DFT results

crystal	space group	system	functional	result	lab value
BN	F-43m	at 4 GPa	LDA	calculated smallest valence-to-conduction band gap at the same k-point 8.772 eV	BN (hexagonal (layered), P63/mmc): smallest direct gap 6.42 eV (film, 300 K, photocurrent excitation spectroscopy)
wurtzite CdTe	P63mc	(10-10) surface, 7.9 Å film	PBEsol	calculated smallest valence-to-conduction band gap at the same k-point 1.514 eV	CdTe (wurtzite, P63mc): band gap 1.53 eV (nanostructure, micro-photoluminescence)
Rb2PdSe2	Immm	-	an optimally tuned hybrid (PBE-based, with a spin-orbit correction)	calculated difference between the minimum direct gap and the fundamental gap with the optimally tuned hybrid functional 0.72 eV	-
NaPrCr2O6	Cmmm	-	r2SCAN	current spin polarization along the optimal direction 0.0 %; maximum altermagnetic spin splitting 0.00 eV; average altermagnetic (AM) splitting of opposite-spin bands 0.000 eV; altermagnetic (AM) stabilisation energy ΔE = min(E_non-AM) − min(EAM) -84.8 meV per magnetic atom	-
TiSi3C4	P3m1	-	PBEsol	lattice parameter a 3.122 Å; cell length c 10.38 Å; density 3.413 g cm⁻³; average nearest-neighbor distance 1.905 Å	-
BaNiF6	R-3m	-	r²SCAN+U	shear elastic modulus 25 GPa; elastic modulus 66 GPa	-
AlB2-type NbB2	-	-1% biaxial strain in the (11-20) plane	PBE	volume per atom 9 Å³ per atom	-
Ca2ZnN2	I4/mmm	-	PBEsol	C33 239.2 GPa; C44 28.66 GPa; νH 0.269; longitudinal wave speed cL in a polycrystal 6.425 km s⁻¹; polycrystalline shear wave velocity 3.610 km s⁻¹; Debye temperature ΘD from the average sound velocity 478.5 K	-
Si2H6ClF	Pc	-	r²SCAN+rVV10	volume per atom 14 Å³ per atom	-
3R-CuAlO2	-	at 16 GPa	PBEsol	lowest zone-centre optic mode frequency (negative when imaginary) 140.5 cm^-1; relative permittivity εr (electronic contribution, averaged over directions) 5.870; average κL at 300 K 94.39 W/m·K; lattice thermal conductivity κ⊥ (normal to c) at 300 K 92.88 W/m·K; directionally averaged lattice thermal conductivity at 300 K without isotope scattering 96.24 W/m·K; static refractive index n(0) averaged over directions 2.423	CuAlO2 (R-3m) at ambient pressure: electronic permittivity 3.6 (single crystal, along c, refractive index from interference fringes); CuAlO2 (delafossite, R-3m) at ambient pressure: thermal conductivity 3.5 W/(m K) (298 K, bulk material)
Ti3CAs	Cmcm	-	r2SCAN	solar absorptivity of a planar surface 47 %; plasmonic quality factor −ε1/ε2 at 532 nm 0.00; reflectance at 532 nm 47 %; visible light transmittance of a film 10 nm thick 28 %; absolute reflectance anisotropy between polarizations at 532 nm 3 points; ωp,mid/ωp,max (principal values) 0.71	-
GaAlN2	R3m	at 1.5 GPa	PBEsol	volume per atom 11 Å³ per atom	-
TlInS2	Fd-3m	-	r²SCAN+rVV10	bulk modulus 62 GPa; shear elastic modulus 24 GPa; elastic modulus 64 GPa	-
Cr3Ge	Pm-3n	-	r2SCAN	density 7.43 g cm⁻³; cohesive energy (E_coh) 3.56 eV/atom; D(EF) 0.61 per eV per atom	density 7.68 g/cm³ (cubic, theoretical)
LiZn2Ga	Fm-3m	-	r2SCAN	hyperbolic bandwidth 0.00 eV; C* 8; lightness in CIE L*a*b* colour space 88; a* (+ red, − green) -2; CIE 1976 colour parameter b* -8; minimum principal-axis plasma energy ħω_p,min 7.44 eV	-
xenotime YPO4	I41/amd	temperature: 600	Boltzmann equation in PET-MAD (on a structure that the potential relaxed and DFT didn't)	directionally averaged lattice contribution to the thermal conductivity at 600 K (MLFF + BTE) 7.90 W/m·K; lattice thermal conductivity along the most conductive direction at 600 K from the Boltzmann transport equation with a machine-learned potential 11.50 W/m·K; LTC in the most thermally resistive direction at 600 K from the phonon Boltzmann equation with MLIP force constants 6.10 W/m·K; anisotropy factor κ_lat(max)/κ_lat(min) at T = 600 K from the BTE with MLIP force constants 1.87; κL,avg (600 K, isotopically pure, BTE, MLIP) 7.90 W/m·K; mean ratio of phonon linewidth to phonon frequency at 600 K from the Boltzmann equation with MLIP force constants 2.2 %	-
Ta2Be2C3	P63/mmc	-	r2SCAN	volume per atom 9 Å³ per atom	-
HfZrCN	P4/mmm	-	PBE	lowest zone-centre optic mode frequency (negative when imaginary) 180.7 cm^-1	-
Sr-hardystonite (Sr2ZnSi2O7)	-	-	r2SCAN	r2SCAN full-QHA average linear CTE at 300 K 9.2 10⁻⁶/K; degree of cancellation of the positive thermal expansivity contribution by negative-γ phonon modes at T = 300 K (r2SCAN meta-GGA) 0.0 %	-
Rb	Im-3m	+2.4% biaxial strain in the (111) plane	r2SCAN	basal-plane resistivity due to electron-phonon scattering at 300 K 6.442 uOhm cm; phonon-limited electrical resistivity ρc at 300 K 5.847 uOhm cm; electron-phonon mass enhancement parameter λ 0.115; mean free path of electrons at 300 K 43.68 nm	unstrained Rb (bcc, Im-3m): resistivity 12.5 μΩ cm (293 K)
rosiaite-type PbSb2O6	-	+1% biaxial strain in the (0001) plane	PBEsol	lowest zone-centre optic mode frequency (negative when imaginary) 73.70 cm^-1; average κL at 300 K 5.023 W/m·K; lattice thermal conductivity κ⊥ (normal to c) at 300 K 6.451 W/m·K; c-axis κ_lat at 300 K 2.168 W/m·K; directionally averaged lattice thermal conductivity at 300 K without isotope scattering 5.047 W/m·K	-
body-centered cubic Na	-	at 4 GPa	PBEsol	density of states N(E) averaged over approximately EF ± 0.2 eV 0.389 states/eV per atom; average band velocity magnitude at EF 11.38 10⁵ m/s; Drude plasma energy ħω_p averaged over directions 6.912 eV; directionally averaged resistivity–mean free path product 11.40 10⁻¹⁶ Ω m²	Na (Im-3m) at ambient pressure: plasma energy 5.7 eV (by fitting optical data)
Ca3Cu4Si	Cmcm	-	r2SCAN	calculated Eg 0.0 eV	-
SnSi5C6	Pm	-0.75% biaxial strain in the (001) plane	PBE0@PBE	calculated smallest valence-to-conduction band gap at the same k-point 2.568 eV	-